Calculations on triclinic C24H30N4NiO2 (P-1, #2) with HSE06 yield a calculated lowest direct bandgap of 3.45 eV and a calculated band gap including spin-orbit coupling of 3.45 eV.
With r2SCAN+rVV10, we obtain for monoclinic HoK3S6Tm2 (C2/m, #12) (remark: 4f levels left out) a calculated lowest direct bandgap of 3.11 eV.
Calculations on triclinic BrCl6Rb2Sb (P-1, #2) with HSE06 yield a calculated lowest direct bandgap of 1.65 eV, a calculated band gap including spin-orbit coupling of 1.42 eV and a calculated lowest direct bandgap including spin-orbit interaction of 1.56 eV.
With r2SCAN+rVV10, we obtain for orthorhombic Br3IPdRb2 (Amm2, #38) a calculated lowest direct bandgap of 1.20 eV and a calculated band gap including spin-orbit coupling of 1.12 eV.
With HSE06, we obtain for monoclinic O6WY2 a calculated lowest direct bandgap of 4.89 eV and a calculated band gap including spin-orbit coupling of 4.81 eV.
Calculations on rhombohedral Cl6InKNa2 (R3, #146) with HSE06 yield a calculated lowest direct bandgap of 5.31 eV and a calculated band gap including spin-orbit coupling of 5.23 eV.
With r2SCAN, we obtain for CsKCdH4 (Cmcm) a calculated lowest direct bandgap of 3.29 eV.
With HSE06, we obtain for trigonal AlFeO6Te (P-31c, #163) a calculated lowest direct bandgap of 3.47 eV and a calculated band gap including spin-orbit coupling of 3.46 eV.
With HSE06, we obtain for rhombohedral Bi2LiO6Pd (R3, #146) a calculated lowest direct bandgap of 1.22 eV and a calculated band gap including spin-orbit coupling of 1.12 eV.
Calculations on Sr5Ge2N6 (C2/m) with r2SCAN yield a calculated lowest direct bandgap of 2.11 eV.
With HSE06, we obtain for tetragonal B2H8Mn (P-4n2, #118) a calculated lowest direct bandgap of 5.50 eV.
Calculations on rock-salt NaBr (Fm-3m) with HSE06 yield a calculated lowest direct bandgap of 5.34 eV. As measured, it has a band gap of 7.1 eV.